First-principles data

With r2SCAN, we obtain for tetragonal InCuTi₂ (space group P4/mmm) a permittivity at 633 nm (ε1) of 4.1 and a permittivity at 633 nm (ε2) of 19.
Calculations on P incorporated on the O site in Ge₃₃.₃₃O₆₆.₆₇ glass (at.%) with HSE06 (remark: this method failed its lab check; a learned potential made the glass) yield a standard deviation over sites of the transition level above valence band (+1/0) of 0.43 eV, a standard deviation over sites of the transition level above valence band (0/-1) of 0.50 eV and a standard deviation over sites of the transition level above valence band (+1/-1) of 0.31 eV.
With r2SCAN, we obtain for SrMnNiAs2 (space group I-4m2) a magnetic moment of 0.61 μB per atom.
Calculations on NaLaGa4 (space group P-6m2) with r2SCAN yield an electrons per atom (filled shells, La 5d) of 2.3, a band centre from the Fermi level (filled shells, La 5d) of -2.75 eV, an electrons per atom (filled shells, La 4f) of 0.2, a band centre from the Fermi level (filled shells, La 4f) of -1.88 eV, an electrons per atom (filled shells, Ga 4s) of 1.1 and a band centre from the Fermi level (filled shells, Ga 4s) of -6.78 eV.
With r2SCAN+U, we obtain for monoclinic VCs₃F₆ (space group P2₁/c) a field gradient Vzz (V) of 8.54 ×10²¹ V/m², a field gradient's asymmetry (V) of 0.06, a quadrupole coupling size (V) of 10.7 MHz and a highest NQR line (V) of 2.30 MHz.
Calculations on cubic AuCuPdSc (space group F-43m) with r2SCAN yield a states at the Fermi level of 0.47 per eV per atom.
Calculations on trigonal Na₃CaB₂O₆ (space group P-3m1) with HSE06 yield a theoretical band gap of 0.00 eV.
Calculations on cubic PrH₂ (space group Fm-3m) with vdW-DF-cx yield a volume of 13.9 Å³ per atom. Experiment gives it a volume of 13.80 Å³/atom (diffraction).
Calculations on orthorhombic VLiN₂ (space group Pna2₁) with HSE06 yield a theoretical band gap of 2.28 eV.
With r2SCAN+rVV10, we obtain for trigonal Mg₂LiK₃Cl₈ (space group P-3m1) an electron density of states mass of 0.46 m_e, an effective density of conduction states at 300 K of 7.7e+18 per cm³, a distance to the next conduction band of 1.84 eV, a hole mass of 2.8 m_e, a hole density of states mass of 4.7 m_e and an effective density of valence states at 300 K of 2.5e+20 per cm³.
With r2SCAN, we obtain for EuPt2InSi (space group P4/nmm) a volume of 19.9 Å³ per atom.
With r2SCAN shifted to the HSE06 gap, we obtain for monoclinic NbCrBa₂S₆ (space group C2/m) a refractive index at long wavelengths of 3.16, an electronic permittivity of 9.98, a refractive index at 589 nm of 4.18, a birefringence at long wavelengths of 0.177, a birefringence at 589 nm of 0.567 and an onset of direct absorption at 1 per μm of 1.41 eV.
Calculations on Sr2GeO4 (space group P21/c) with r2SCAN yield a highest polar longitudinal frequency of 841 cm-1.
With r2SCAN, we obtain for tetragonal Ag₂Pd₅Cr (space group I4/mmm) a plasma frequency of 3.81 eV, a rms Fermi velocity of 3.36 ×10⁵ m/s, a resistivity times mean free path of 13.7 ×10⁻¹⁶ Ω m², a lowest plasma frequency of 3.17 eV, a highest plasma frequency of 4.10 eV and a resistivity times mean free path along best axis of 11.8 ×10⁻¹⁶ Ω m².
With r2SCAN, we obtain for monoclinic NbHf₂Co₂N₅ (space group C2/m) a density of 9.92 g/cm³, an energy above competing phases of 76 meV/atom and a cohesive energy of 6.34 eV/atom.
With LDA, we obtain for GeSb2SeTe3 (space group R3m) a lowest optical phonon at the zone centre (negative if imaginary) of 41.62 cm⁻¹.
Calculations on monoclinic Ga₃IrMg₃ (space group C2/m) with r2SCAN yield an elastic constant (C11) of 130 GPa, an elastic constant (C12) of 55.5 GPa, an elastic constant (C13) of 47.8 GPa, an elastic constant (C22) of 62.2 GPa, an elastic constant (C23) of 60.5 GPa and an elastic constant (C33) of 105 GPa.
With PBEsol, we obtain for kesterite SnZnCu₂Se₄ (at 6 GPa) a lowest optical phonon at the zone centre (negative if imaginary) of 44.89 cm⁻¹, a mean lattice thermal conductivity at 300 K of 5.519 W/(m K), a lattice thermal conductivity across the c axis at 300 K of 5.548 W/(m K), a lattice thermal conductivity along the c axis at 300 K of 5.458 W/(m K) and a mean lattice thermal conductivity at 300 K with a single isotope of each element of 5.620 W/(m K). Experiment gives SnZnCu2Se4 (I-4) a thermal conductivity of 3.75 W/(m K) (at slightly above 300 K, on a pressed powder). Experiment gives SnZnCu2Se4 (I-4) at ambient pressure a thermal conductivity of 3.3 W/(m K) (300 K).
Calculations on Zn4B2S6O25 (space group P-3) with HSE06 yield a theoretical least direct gap of 6.98 eV and a theoretical band gap with spin-orbit coupling of 6.97 eV.
With r2SCAN, we obtain for hexagonal Ga₃AuY₃Ge₂ (space group P-62m) a theoretical band gap with spin-orbit coupling of 0.00 eV.
With r2SCAN, we obtain for Y2FeRhAl4 (space group Amm2) an electrons per atom (filled shells, Y 4d) of 2.1, a band centre from the Fermi level (filled shells, Y 4d) of -2.26 eV, an electrons per atom (filled shells, Fe 3d) of 6.8, a band centre from the Fermi level (filled shells, Fe 3d) of -2.30 eV, an electrons per atom (filled shells, Rh 4d) of 8.5 and a band centre from the Fermi level (filled shells, Rh 4d) of -2.90 eV.
With r2SCAN, we obtain for tetragonal Al₃ZnPt₄Sr₂ (space group P-4m2) a wavelength (dip in reflectance) of 700 nm and a reflectance (dip in reflectance) of 63 %.
With HSE06, we obtain for RbAuSeSO8 (space group P1) a theoretical band gap of 3.60 eV.
With r2SCAN, we obtain for rhombohedral Au₃YF₁₂ (space group R-3c) a hole mass (in the ab plane) of 16 m_e and a hole mass (along c) of 8.0 m_e.